Values from experiment

Q: What conventional cell volume has been measured for NaCO2N4H3 (P21/c, 44 atoms per cell, 298 K, diffraction)?
A: 447.3 Å³.